First-principles data

r²SCAN+U+rVV10 predicts that VO(HPO4)·4H2O in P-1 has a cell volume per atom of 8.3 A^3/atom.
r²SCAN+rVV10 gives the cobalt carbide CoC4 in P-3m1 a cell volume per atom of 6.7 A^3/atom.
r²SCAN+U+rVV10 predicts that the manganese iron bromide MnFe2Br8 in C2/m has a cell volume per atom of 30.2 A^3/atom.
r²SCAN predicts that intermetallic Zr3Co2Pd2Sn3 in I-4m2 has a cell volume per atom of 19.1 A^3/atom.
r²SCAN+rVV10 gives the zirconium tantalum telluride ZrTa2Te6 in C2/m a cell volume per atom of 28.4 A^3/atom.
HSE06+D3 gives the manganese tungsten oxide MnWO4 in P2/c (remark: D3 may have made this false) a cell volume per atom of 11.3 A^3/atom. In experiments on MnWO4 (P2/c), the volume is 11.58 Å³/atom (diffraction).
r²SCAN predicts that NiTi2Ge2 in C2/m has a cell volume per atom of 14.8 A^3/atom.
SCAN gives the indium bromide InBr3 in C2/m a cell volume per atom of 32.4 A^3/atom. Experimentally, it has a volume of 30.33 Å³/atom (diffraction).
r²SCAN gives the sodium indium aluminum fluoride Na2InAlF6 in R3 a cell volume per atom of 14.3 A^3/atom.
r²SCAN gives Be6Al6C3Se5S4 in P1 a cell volume per atom of 16.0 A^3/atom.
PET-OMAD-S (machine-learned potential) gives intermetallic HfPd in P4/nmm a cell volume per atom of 17.8 A^3/atom.
r²SCAN predicts that intermetallic Mg14FeSn in P-6m2 has a cell volume per atom of 21.6 A^3/atom.
r²SCAN+rVV10 predicts that Rb5Nb2S4Cl9 in Immm has a cell volume per atom of 27.2 A^3/atom.
r²SCAN gives intermetallic Sr3Zn4In2 in C2/m a cell volume per atom of 26.3 A^3/atom.
LDA gives the manganese sulfide MnS2 in Fmm2 a cell volume per atom of 14.9 A^3/atom. Experimentally, MnS2 (Pa-3) has a volume of 18.76 Å³/atom (diffraction).
r²SCAN predicts that the cesium plutonium oxide Cs2PuO3 in Cmc21 has a cell volume per atom of 23.9 A^3/atom.
r²SCAN+U predicts that LiCrV(PO4)2(OH)2 in P1 has a cell volume per atom of 10.2 A^3/atom.
PBEsol predicts that the iridium aluminum oxide IrAlO4 in I41md (under 7.5 GPa pressure) has a cell volume per atom of 9.5 A^3/atom.
r²SCAN+rVV10 gives La4GeSeS2 in P2/m a cell volume per atom of 27.4 A^3/atom.
r²SCAN predicts that intermetallic HfAg2 in P4/nmm has a cell volume per atom of 18.9 A^3/atom.
r²SCAN+rVV10 predicts that Ba4WN4Cl2 in P21/m has a cell volume per atom of 24.8 A^3/atom.
r²SCAN gives Sc5Au2In4 in Pbam a cell volume per atom of 21.3 A^3/atom.
r²SCAN+D3(BJ)-ATM predicts that SrYAgSeTe2 in Cmcm has a cell volume per atom of 28.6 A^3/atom.
r²SCAN gives Al6N2P3As in P3m1 a cell volume per atom of 17.2 A^3/atom.
GFN1-xTB (tight binding) gives SnSiGe2 in P-4m2 (at 2 GPa) a cell volume per atom of 24.6 A^3/atom.
PBEsol predicts that Cd2Hg4Zn6Te5Se7 in C2 has a cell volume per atom of 27.6 A^3/atom.
PBEsol gives intermetallic YAu2In in P63/mmc a cell volume per atom of 21.2 A^3/atom. Experiment gives YAu2In (Fm-3m) a volume of 20.58 Å³/atom (diffraction).
PET-OMat-S (machine-learned potential) gives thiospinel NiRh2S4 a cell volume per atom of 16.4 A^3/atom.
PET-MAD-S 1.6 (machine-learned potential) predicts that the strontium zinc cadmium oxide Sr4ZnCdO6 in C2/m (under 6 GPa pressure) has a cell volume per atom of 14.6 A^3/atom.
PBEsol predicts that intermetallic NbNi in P4/nmm has a cell volume per atom of 14.1 A^3/atom.
r²SCAN+D3(BJ) predicts that intermetallic MoRh in Cmmm has a cell volume per atom of 14.5 A^3/atom.
PET-OMat-S (machine-learned potential) gives Ga4NAs2P in I-42m a cell volume per atom of 19.4 A^3/atom.